Task: estimate the r²SCAN result for BaAuZn in P-6m2, No. 187.
Answer: B0 44 GPa

Task: estimate the r²SCAN result for La2ScZrP4 in P2/m, No. 10.
Answer: ρλ along the worst axis 26.6 ×10⁻¹⁶ Ω m²

Q: What does revTPSS give for GaAl4As5 in I-4 (remark: doubtful: it includes the strain energy of another functional's geometry)?
A: The ΔHf is -0.42 eV/atom.

Q: What does r²SCAN give for the (100) face of Ba2SeO5 in I4mm, No. 107 (2 O termination above Ba2SeO)?
A: The E_surf is 0.59 J/m2.

Q: What does r²SCAN give for CuMn4InSe8 in F-43m?
A: The single-crystal elastic constant C11 is 79.6 GPa, the single-crystal elastic constant C12 is 60.7 GPa and the single-crystal elastic constant C44 is 31.9 GPa.

Q: What does HSE06 give for Mn on Ga's site next to Sn on Ga's site in wurtzite GaN in P63mc (remark: shallow levels aren't counted)?
A: The upper limit of the stable charge-state range is 2 e and the minimum stable defect charge q is 0 e.

Q: What does PBEsol give for LiPd2Ni9 in P-3m1?
A: The softest optical mode frequency at q = 0 (negative if unstable) is 105.9 cm-1.

Task: estimate the r²SCAN result for Pd5Bi in Cmmm, No. 65.
Answer: single-crystal elastic constant C44 66.1 GPa, single-crystal elastic constant C55 40.2 GPa and single-crystal elastic constant C66 56.2 GPa

Task: estimate the r2SCAN with HSE06 band edges result for Sc3CoC4 on a Ga2AsSb(001) substrate (remark: this method failed its lab check).
Answer: Ec − EF at the interface -0.03 eV and EF − Ev at the interface 0.44 eV

Task: estimate the r²SCAN result for Mg3Sn4 in R-3m, No. 166 (remark: elastically unstable).
Answer: crystallographic density Dx 5.14 g cm⁻³

Task: estimate the r2SCAN+rVV10 result for LaTiTe3 in C2/m.
Answer: ρλ along the worst axis 271 ×10⁻¹⁶ Ω m² and spin polarization of the current 66 %

Task: estimate the PET-OMat-S (machine-learned potential) result for Ag2ZnPbS4 in I-4, No. 82.
Answer: softest optical mode frequency at q = 0 (negative if unstable) 33.83 cm-1

Q: What does PBEsol give for ZrTaAg in P4/nmm?
A: The softest optical mode frequency at q = 0 (negative if unstable) is 78.28 cm-1.

Q: What does r2SCAN shifted to the HSE06 gap give for TlIr(SO4)2 in P-3, No. 147?
A: The absorption threshold for vertical transitions at α = 1 μm⁻¹ is 4.37 eV, the computed absorption onset relative to the band gap is 0.05 eV, the absorption threshold for vertical transitions at α = 10 μm⁻¹ is 4.76 eV, the linear absorption coefficient (direct transitions, 589 nm) is 0.00 per μm and the ideal solar cell efficiency for a 0.5 μm thick absorber with direct absorption only is 0.0 %.

Q: What does r²SCAN give for MgPd2Pt4 in C2/m, No. 12?
A: The single-crystal elastic constant C11 is 306 GPa, the single-crystal elastic constant C12 is 182 GPa, the single-crystal elastic constant C13 is 137 GPa, the single-crystal elastic constant C22 is 271 GPa, the single-crystal elastic constant C23 is 164 GPa and the single-crystal elastic constant C33 is 305 GPa.

Task: estimate the r2SCAN+rVV10 with HSE06 band edges result for Pm-3m ThRh3(110) on R-3 Ba2BiSbO6(11-20) (remark: this method failed a lab check: a barrier's change between two metals on one substrate).
Answer: EF − Ev at the interface 1.91 eV

Q: What does G0W0 from r2SCAN give for Mg2AsN3 in Cmc21, No. 36?
A: The G0W0 onset of fast impact ionisation for electrons is 10.03 eV, the computed G0W0 band gap used for the impact ionization rates is 4.73 eV, the onset energy of fast impact ionization for holes (G0W0) is 7.8 eV and the G0W0 electron lifetime at 15 eV above the CBM is 1.32 fs.

Task: estimate the r²SCAN result for Gd4PtCd in F-43m.
Answer: μ_0M_s 0.27 T and spin polarisation P(EF) 18 %

Q: What does r²SCAN give for Mn2FeIr9 in P4/mmm?
A: The ρλ along the worst axis is 17.1 ×10⁻¹⁶ Ω m².

Q: What does HSE06 give for silver incorporated on the silicon site (Ag_Si) in amorphous hafnium-silicon-nitrogen-oxygen (18.2 at.% Hf, 18.2 at.% Si, 18.2 at.% N and 45.5 at.% O) (site-averaged) (remark: this method failed its lab check in oxides; a learned potential made the glass; only 1 of 6 sites gave a value)?
A: The effective electron–electron correlation energy U (charge state -2) is 0.62 eV.

Task: estimate the r²SCAN result for Hf3CSb in Cmcm, No. 63.
Answer: ΔHf -0.79 eV/atom

Task: estimate the r²SCAN result for CoZnSb in F-43m.
Answer: ⟨V_Bader⟩(Co) 13.6 Å³, ⟨V_Bader⟩(Zn) 13.5 Å³ and ⟨V_Bader⟩(Sb) 22.8 Å³

Task: estimate the r2SCAN with spin–orbit coupling result for AuSO4 in P-1, No. 2.
Answer: valence-band spin splitting 0.00 meV, valence-band spin-splitting strength αv 0.00 eV Å, spin splitting ΔCB 0.00 meV and CB spin-splitting coefficient α 0.00 eV Å

Task: estimate the r²SCAN result for VGeSi in P3212.
Answer: V/N 13.4 A^3/atom

Q: What does r²SCAN give for MnFe3Te4 in Cm, No. 8?
A: The effective mass of holes in the b direction is 0.94 m_0, the mh* (⊥ ab plane) is 2.7 m_0 and the m*h,a is 18 m_0.

Q: What does r2SCAN with spin–orbit coupling give for Sc4Mg3Co in P4/mmm?
A: The orbital moment μL of Co for spins parallel to the c axis is 0.043 Bohr magnetons and the Co orbital moment for magnetization along the a axis is 0.045 Bohr magnetons.

Task: estimate the r²SCAN result for the (10-10) surface of Hf5AgSn3 in P63/mcm.
Answer: E_vac − EF 4.24 eV

Experimentally, Ge (Fd-3m) has a defect level below the conduction band of 0.01 eV (for P, donor, approximate value). Experimentally, Ge (diamond, Fd-3m) has a defect level below the conduction band of 0.013 eV (for P, shallow donor).
Task: estimate the r2SCAN with HSE06 band edges result for phosphorus at a substitutional site (P_Ge) in 4H-Ge (4f (1/3, 2/3, z) with z = 0.16).
Answer: (0/1+) CTL above the VBM 0.56 eV and donor ionization energy (0/1+) 0.01 eV

Task: estimate the r2SCAN+rVV10 result for C24H42As2Cl2Pd in P-1.
Answer: principal component of the electric field gradient at the arsenic site -13.8 ×10²¹ V/m², EFG asymmetry parameter η at the As site 0.13, absolute value of eQV_zz/h at the arsenic nucleus 104 MHz, position of the highest-frequency peak in the arsenic NQR spectrum 52.1 MHz, principal component of the electric field gradient at the chlorine site 19.0 ×10²¹ V/m² and EFG asymmetry parameter η at the Cl site 0.11

In experiments on YZn (Pm-3m), the volume is 22.56 Å³/atom (diffraction).
Task: estimate the r²SCAN result for B2 YZn in Pm-3m, No. 221.
Answer: V/N 22.7 A^3/atom

When InSb (F-43m) is measured, the bulk modulus is 47 GPa (zincblende).
Task: estimate the r2SCAN+rVV10 result for zinc-blende InSb in F-43m, No. 216.
Answer: inverse volume compressibility 45.0 GPa

Task: estimate the PBEsol result for PbHfS3 in R3c, No. 161 (remark: doubtful).
Answer: electron effective mass 0.38 m_0